At the r2SCAN level, hexagonal Pd$_8$Se (space group No. 189) shows a reflectivity (450 nm) of 64 %, a reflectivity (550 nm) of 64 %, a reflectivity (633 nm) of 66 % and a reflectivity (650 nm) of 68 %.
According to r2SCAN+rVV10, amorphous 83HfO$_2$–9TiO$_2$–8ZrO$_2$ (mol%) (remark: a learned potential made the glass) has a harmonic specific heat at 500 K of 0.348 J/(g K) and a harmonic specific heat at 600 K of 0.360 J/(g K).
According to r2SCAN, orthorhombic Mg$_2$HfZr$_4$ (space group No. 65) has an absolute value of the nuclear quadrupole coupling constant of hafnium of 175 MHz and a frequency of the uppermost Hf NQR line of 37.4 MHz.
According to r2SCAN, tetragonal FePd$_6$Te (space group No. 123) has an interband ε$_2$ at 0.5 eV of 67, an interband ε$_2$ at 0.75 eV of 54, an interband ε$_2$ at 1 eV of 48, an interband ε$_2$ at 1.25 eV of 43, an interband ε$_2$ at 1.5 eV of 38 and an interband ε$_2$ at 2 eV of 29.
As measured, unstrained Ru (P63/mmc) has a volume of 13.55 Å³/atom (diffraction). At the OFR2 level, hcp Ru (space group No. 194) (+1.5% axial strain in the [11$\bar{2}$0] direction) shows a V/N of 13.5 Å3/atom.
At the HSE06 level, Cd2SnPbGe2P2As2 (space group P1) (+1.6% biaxial strain in the (100) plane) shows a V/N of 25.0 Å3/atom.
At the PET-MAD-S 1.6 (machine-learned potential) level, A15 V3Sn (space group Pm-3n) (-0.5% uniaxial strain along [110]) shows a lowest ω$_{opt}$(Γ) (< 0 if imaginary) of 78.10 cm^-1.
According to LAK, tetragonal Rb$_2$GeBr$_2$I$_2$ (space group No. 139) has a V/N of 40.3 Å3/atom.
According to r2SCAN, cubic Mg$_6$Hf$_2$N$_6$ClF (space group No. 225) has a total (electronic + ionic) dielectric constant of 43.5.
At the r2SCAN+rVV10 level, tetragonal MgGa$_2$Te$_4$ (space group No. 82) (absolute temperature 600 K) shows a frequency at which the normalised accumulated lattice thermal conductivity reaches 50% of 30 cm^-1 and a frequency at which the normalised accumulated lattice thermal conductivity reaches 90% of 69 cm^-1.
According to r2SCAN + spin-orbit coupling, Rb2Hg2PdCl8 (space group C2/m) (remark: The holes are so heavy that they may hop rather than move in bands, which the calculation assumes) has a 900 K thermoelectric power (TEP) without doping of -1012 μV/K.
At the r2SCAN+rVV10 level, rhombohedral Y$_8$Pt$_3$PTe$_4$ (space group No. 166) shows an unscreened free-electron (Drude) plasma energy of 2.10 eV, a minimum unscreened plasma energy over polarizations of 1.77 eV, a lowest plasmon energy of 14.68 eV, a solar energy absorption of an opaque layer of 60 %, a visible light transmittance of a 10 nm film of 59 % and a hyperbolic bandwidth of 0.00 eV.
At the PBE level, orthorhombic InVO$_4$ shows a C$_{33}$ of 132 GPa, a C$_{44}$ of 42.8 GPa and a C$_{66}$ of 34.0 GPa.
According to r2SCAN, monoclinic La$_3$CoGe (space group No. 11) (remark: metallic, and in good metals electrons carry most of the heat) has a bulk-to-shear modulus ratio of 3.49, a speed of longitudinal sound waves of 3.05 km s⁻¹, a shear sound velocity of 1.39 km s⁻¹, an average sound velocity of 1.57 km s⁻¹, a T$_D$ of 155 K and a minimum lattice thermal conductivity of 0.36 W/(m·K).
According to r2SCAN, tetragonal VAu$_3$ (space group No. 123) has an E$_f$ of -0.14 eV/atom.
At the r2SCAN level, the tetragonal Hf$_{16}$NiAg$_8$Te$_7$(001) surface (space group No. 99) (slab: large) shows an adsorption energy of CH$_3$ calculated with the r²SCAN functional of 0.27 eV.